Formula	Space group	Case	Theory	Remark	Result	expt.
MgSiTeO6	P-31c	T = 300 K	DFT-r2SCAN	-	median velocity of phonons carrying heat along the best-conducting direction 3.8 km s⁻¹; κ-weighted median phonon lifetime for transport along the most conductive direction 11 ps	-
nickel orthotellurate (Ni3TeO6)	R3	-	r2SCAN+U	without LO-TO splitting	highest phonon wavenumber at q = 0 (without LO–TO splitting) 679 cm-1	highest zone-centre phonon 693 cm⁻¹ (single crystal, 4 K, polarized Raman)